With HSE06 hybrid DFT, we obtain for C40 CrSi<sub>2</sub> (space group P6<sub>2</sub>22) (+3% uniaxial strain along [11-20]) a V/N of 11.7 A^3/atom. In experiments on unstrained CrSi2 (P6422), the volume is 12.02 Å³/atom (diffraction).